formula  space group  system  theory  remark  result  observed
lithium triniobate (LiNb3O8)  Cmcm, no. 63  -  hybrid DFT (HSE06)  -  theoretical E_gap 4.15 eV  LiNb3O8 (P21/c): band gap = 3.76 eV (powder, diffuse reflectance)
BiSc2NbO8  Cmmm, no. 65  -  DFT (r2SCAN)  -  average net Bader charge per Bi atom 2.65 e; average net Bader charge per Sc atom 2.15 e; average net Bader charge per Nb atom 2.93 e; average net Bader charge per O atom -1.24 e  -
MnGa (001) on a Zn2SnO4 (001) [spinel (100)] substrate  -  -  r2SCAN+rVV10  this method failed a lab check: work of separation  work of separation per unit area 2.02 J/m²  -
IrCu2  C2/m, no. 12  -  DFT (r2SCAN)  -  average interband contribution to Im(ε) in the 800–2500 nm range 50  -
YCo3O6  C2/m  interstitial H  DD-RSH-CAM  -  (1+/0) thermodynamic transition level above the valence band edge 3.05 eV; donor ionization energy (1+/0) 3.49 eV  -
LiSr4In3  R-3m, no. 166  -  r2SCAN+rVV10, from the Fermi surface  -  average Drude plasma frequency 3.28 eV  -
Y3IrSe2  Fddd, no. 70  -  DFT (r2SCAN)  -  average net Bader charge per Y atom 1.77 e; average net Bader charge per Ir atom -2.38 e; average net Bader charge per Se atom -1.47 e  -
Fe5Pd  Cmmm, no. 65  -  DFT (r2SCAN)  -  average QTAIM atomic volume of Fe 11.7 Å^3; average QTAIM atomic volume of Pd 16.4 Å^3  -
NdPdBi (110) grown on BeO (11-20)  -  -  r2SCAN+rVV10 with HSE06 band edges  4f levels left out  valence-band edge of NdPdBi above that of BeO 5.40 eV; conduction-band edge of NdPdBi above that of BeO -3.98 eV  -
AgNaTa2O6  Amm2  -  DFT (PBEsol)  -  G_VRH 97.49 GPa; VRH Young's modulus 253.8 GPa; Poisson's ratio νH in the Hill approximation 0.302; longitudinal acoustic velocity (polycrystalline average) 6.581 km/s; shear sound speed (polycrystalline) 3.507 km/s  -
YNi2 (110) on a Cu2ZnGeSe4 (101) substrate  -  -  r2SCAN+rVV10  -  minimum distance across the interface d_min 2.29 angstrom; interface dipole -0.88 eV  -
AlNiCu  P4mm, no. 99  -  HISS  -  density of electronic states g(E) within roughly 0.2 eV on either side of the Fermi level 0.286 states/eV per atom  -
ordered GaSb0.5P0.5  P-4m2, no. 115  -  r2SCAN+rVV10 and r2SCAN  signs depend on the cell's orientation  piezoelectric matrix element e15 (stress-charge form) -0.26 C/m2; piezoelectric matrix element e31 (stress-charge form) -0.22 C/m2  -
SrCa4(PO4)3F  P6_3, no. 173  at 300 K  DFT (r2SCAN)  -  phonon frequency below which 50% of the heat is carried 60 1/cm; phonon frequency below which 90% of the heat is carried 205 1/cm  -
PaOBr3  C2/m  at 300 K  r2SCAN+rVV10  -  κL along a 0.31 W m⁻¹ K⁻¹; phonon thermal conductivity along b 3.0 W m⁻¹ K⁻¹; c-axis phonon thermal conductivity kph 0.32 W m⁻¹ K⁻¹  -
MgMn2Si4O12  C2, no. 5  -  r2SCAN+U  -  Pugh ratio (K/G) 1.88; longitudinal elastic wave velocity (vl) 8.18 km/s; transverse acoustic velocity 4.57 km/s; Debye-averaged speed of sound 5.08 km/s; Debye temperature 683 K; glass limit of κ_lat 2.0 W m⁻¹ K⁻¹  -